Measured properties

compound & method & volume of the conventional unit cell [Å³] \\
\hline
FeS2 (cubic, Pa-3, 12 atoms per cell, powder, 301 K, X-ray diffraction) & experiment & 158.9 \\
HoRh2 (C15 Cu2Mg type, Fd-3m, 24 atoms per cell) & experiment & 409.5 \\
Y2CuTe2S2O14 (P-1, Z = 1, 298 K, diffraction) & experiment & 278.6 \\
H2C2N (Pna21, Z = 8, 225 K, diffraction) & experiment & 417.4 \\
CeMnSi (P4/nmm, 6 atoms per cell, powder diffraction) & experiment & 125 \\
Ba3MgNb2O9 (P-3m1, Z = 1, diffraction) & experiment & 204.6 \\
C13H14BN3O (P1, 32 atoms per cell, 293 K, diffraction) & experiment & 326.4 \\
La2NiO4 (P42/ncm, 28 atoms per cell, diffraction) & experiment & 378.2 \\